cubic MgRh2Zn [Fm-3m] was studied in DFT (r2SCAN), where its stiffness matrix element C11 equals 226 GPa, its stiffness matrix element C12 equals 127 GPa and its stiffness matrix element C44 equals 94.6 GPa.
N on Si's site in Ba2AgSi3 [Fddd] (site 16f at 0.12 0.47 0.12) was studied in hybrid DFT (HSE06), where its (+/0) charge transition level above the VBM equals 0.16 eV and its (+/0) charge transition level below the CBM equals 0.01 eV.
Zr3CoRu2 [P4/mmm] was studied in r²SCAN + SOC, where its orbital magnetic moment of cobalt with spins along c equals 0.053 μB, its orbital magnetic moment of ruthenium with spins along c equals -0.001 μB, its m_orb(Co) for M ∥ a equals 0.052 μB and its m_orb(Ru) for M ∥ a equals 0.003 μB.
Within DFT (PBEsol), orthorhombic NbPd2 [Immm] is found to have a softest optical mode frequency at q = 0 (negative if unstable) of 137.1 1/cm.
hexagonal BeNNa [P6_3/mmc] was studied in MACE-MPA-0 (machine-learned potential), where its C44 equals 32.88 GPa, its polycrystalline Poisson's ratio ν (Hill average) equals 0.235, its v_L (polycrystal) equals 8.521 km/s, its polycrystalline transverse sound velocity equals 5.018 km/s and its θ_D^el equals 753.8 K.
monoclinic C2O5Zr [C2/c] was studied in HSE06+D3, where its computed energy band gap equals 4.66 eV.
Within hybrid DFT (HSE06), cubic AgPdScZn [F-43m] is found to have a softest optical mode frequency at q = 0 (negative if unstable) of 89.48 1/cm.
Within hybrid DFT (HSE06), antisite Na on the Cd sublattice in Suzuki-type CdCl8Na6 (remark: further charges may be stable) is found to have a (0/-) charge transition level above the VBM of 0.63 eV and a (0/-) charge transition level below the CBM of 4.97 eV.
A (001)-oriented surface of orthorhombic GeHfMo [Pnma] (12.4 Å thick) was studied in DFT (PBEsol), where its computed energy band gap equals 0.00 eV.
Within DFT (r2SCAN), tetragonal In4Mg15Sn [P4/mmm] is found to have a bare intraband plasma frequency ħω_p of 6.90 eV, a minimum principal-axis bare plasma energy ħω_p,min of 6.44 eV, a lowest plasmon energy ħω_pl of 11.59 eV, a plasmonic quality factor −ε_1/ε_2 at 633 nm of 1.3, a percentage of solar radiation absorbed by an opaque slab of 19 % and a T_vis of a 10 nm film of 17 %.
Within DFT (LDA), cubic AsCdNa [F-43m] is found to have a mean atomic volume of 22.0 Å^3/atom. Measurements on AsCdNa (Pnma) find a volume of 22.71 Å³/atom (diffraction).
Within the study of a defect in HSE06 (with r²SCAN+rVV10's lattice and size correction), substitutional Na on the Sb site in monoclinic NdSb3Se6 [P2_1/m] (remark: 4f levels left out) is found to have a HSE06 acceptor ionisation energy of the defect, measured from the top of the valence band of 0.08 eV and a distance of the deepest charge transition level from the closer band edge, calculated with HSE06 of 0.08 eV.